{"compound": "tetragonal ZrLuSb (001) surface", "space_group": "I4/mmm, tetragonal", "system": "Lu termination above Sb", "method": "DFT-r2SCAN", "surface energy [J/m²]": 0.90}
{"compound": "monoclinic CuYSrS3", "space_group": "P2_1/m, monoclinic", "method": "DFT-r2SCAN", "field gradient Vzz (Cu) [×10²¹ V/m²]": 1.16, "field gradient's asymmetry (Cu)": 0.30, "quadrupole coupling size (Cu) [MHz]": 6.17, "highest NQR line (Cu) [MHz]": 3.13}
{"compound": "triclinic TlPCl3", "space_group": "P-1, triclinic", "method": "r²SCAN+rVV10", "electron effective mass [electron masses]": 0.25}
{"compound": "tetragonal magnesium niobate", "space_group": "P4_2/mnm, tetragonal", "system": "electron transport", "method": "r²SCAN with spin–orbit coupling", "Seebeck coefficient at 300 K (doping 1e+18 per cm³) [μV/K]": -672, "Seebeck coefficient at 300 K (doping 1e+19 per cm³) [μV/K]": -474, "Seebeck coefficient at 300 K (doping 1e+20 per cm³) [μV/K]": -276, "Seebeck coefficient at 300 K (doping 1e+21 per cm³) [μV/K]": -89}
{"compound": "orthorhombic MgCuRbF6", "space_group": "Imma, orthorhombic", "method": "DFT-r2SCAN", "largest spin moment within a sphere [μB]": 1.20, "mean spin splitting in the top 1 eV of filled states [eV]": 0.015, "mean spin splitting in the bottom 1 eV of empty states [eV]": 0.003, "best other order less best altermagnet [meV per magnetic atom]": 1.5}
{"compound": "Fm-3m Pt (110) with an Ia-3 Y2O3 (110) overlayer", "method": "r²SCAN+rVV10", "remark": "this method missed its lab check", "static permittivity of the film's bulk crystal along the normal": 12.5, "electronic permittivity of the film's bulk crystal along the normal": 3.78}
{"compound": "Li2SnS3", "space_group": "C2/c", "method": "Boltzmann equation in r²SCAN+rVV10", "mean width of the phonons, as a share of their frequency, at 300 K by the Boltzmann equation in r2SCAN [%]": 8.11}
{"compound": "C15 V2Ta", "method": "PET-MAD-S 1.6 (machine-learned potential)", "longitudinal speed of sound in a polycrystal [km/s]": 5.127, "transverse speed of sound in a polycrystal [km/s]": 2.736, "elastic Debye temperature [K]": 369.7, "experiment": "Debye temperature 295 K (polycrystal, from elastic constants, resonant ultrasound spectroscopy)"}
{"compound": "hexagonal Fe2BP3O12 (10-11) surface", "space_group": "P6_3/m, hexagonal", "system": "O (out of FePO2) termination above O, FePO (out of FePO2) and O", "method": "r²SCAN+U", "calculated gap at face [eV]": 2.02}
{"compound": "pirquitasite (silver zinc tin sulfide)", "space_group": "I-4, tetragonal", "system": "S vacancy defect (VS)", "method": "r²SCAN with HSE06 band edges", "remark": "further charges may be stable", "transition level above valence band (+2/0) [eV]": 0.33, "transition level below conduction band (+2/0) [eV]": 1.30}
{"compound": "trigonal SrSiV2O8", "space_group": "P-3, trigonal", "method": "DFT-PBEsol", "volume [Å³ per atom]": 13.3}
{"compound": "tetragonal Sn4ZnCu3Sr2", "space_group": "P-4m2, tetragonal", "method": "DFT-r2SCAN", "plasma frequency [eV]": 5.19, "rms Fermi velocity [×10⁵ m/s]": 8.23, "resistivity times mean free path [×10⁻¹⁶ Ω m²]": 15.4, "lowest plasma frequency [eV]": 3.88, "highest plasma frequency [eV]": 5.74, "resistivity times mean free path along best axis [×10⁻¹⁶ Ω m²]": 12.6}
{"compound": "orthorhombic Al4IrRhSc2", "space_group": "Amm2, orthorhombic", "method": "DFT-r2SCAN", "permittivity at 633 nm (ε1)": -3.4, "permittivity at 633 nm (ε2)": 16}
{"compound": "cubic In5Gd3O12", "space_group": "Ia-3d, cubic", "method": "HSE12s", "magnetic moment [μB per atom]": 1.05}
{"compound": "trigonal NiCo2Mo3Si3", "space_group": "P3m1, trigonal", "system": "+2% uniaxial deformation along [1-100]", "method": "DFT-r2SCAN", "volume [Å³ per atom]": 14.2}
{"compound": "wollastonite (calcium metasilicate)", "space_group": "P-1, triclinic", "system": "holes in the valence band", "method": "r²SCAN with spin–orbit coupling", "remark": "The holes are so heavy that they may hop rather than move in bands, which the calculation assumes", "Seebeck coefficient at 300 K (doping 1e+18 per cm³) [μV/K]": 733, "Seebeck coefficient at 300 K (doping 1e+19 per cm³) [μV/K]": 535, "Seebeck coefficient at 300 K (doping 1e+20 per cm³) [μV/K]": 337, "Seebeck coefficient at 300 K (doping 1e+21 per cm³) [μV/K]": 141}
{"compound": "Pb2HfSnO6", "space_group": "R3", "method": "DFT-r2SCAN", "lowest optical phonon at the zone centre (negative if imaginary) [cm⁻¹]": 85.09, "mean electronic relative permittivity": 4.274, "long-wavelength refractive index (mean over directions)": 2.067, "birefringence (extraordinary less ordinary index)": -0.108}
{"compound": "rhombohedral ZnFr4P2", "space_group": "R-3m, rhombohedral", "method": "r²SCAN+rVV10", "distance to the next valence band [eV]": 0.27}
{"compound": "tetragonal Ba9H2F16", "space_group": "I4/mmm, tetragonal", "method": "r²SCAN+rVV10", "holes' least distance to the next band, among the states near their edge [eV]": 0.87, "hole mass in the lightest direction [mₑ]": 3.88, "distance from the holes' edge to the other spin's [eV]": 0.00, "holes' distance to the next band at their edge [eV]": 1.26}
{"compound": "Zr4MoC4", "space_group": "I4/m", "method": "DFT-r2SCAN", "spread of the superconducting gap over the Fermi surface in r2SCAN [%]": 78, "coherence length without defects in r2SCAN [nm]": 250, "London penetration depth without defects in r2SCAN [nm]": 62, "product of λ and the phonons' mean square energy in r2SCAN [meV²]": 854, "logarithmic mean energy of the phonons that couple in r2SCAN [meV]": 30.9}
{"compound": "monoclinic Mg2Se3O8", "space_group": "C2/c, monoclinic", "method": "DFT-r2SCAN", "mean on site force constant (Mg) [N/m]": 148, "mean on site force constant (Se) [N/m]": 521, "mean on site force constant (O) [N/m]": 239}
{"compound": "trigonal CeKRbCl6", "space_group": "P-31c, trigonal", "method": "r²SCAN+rVV10", "formation energy [eV per atom]": -2.32}
{"compound": "tetragonal InAl3Ga12Sr2Ba2", "space_group": "I4mm, tetragonal", "method": "PET-OMat-S (machine-learned potential)", "bulk modulus [GPa]": 46}
{"compound": "monoclinic Ca6Sb2AsP", "space_group": "P2_1/c, monoclinic", "system": "Li on the Ca site (LiCa), on the 4e position, fractional coordinates 0.37, 0.05, 0.25", "method": "r²SCAN+rVV10 with HSE06 band edges", "remark": "further charges may be stable", "unpaired electrons (charge 0)": 1, "unpaired electrons (charge -1)": 0.00}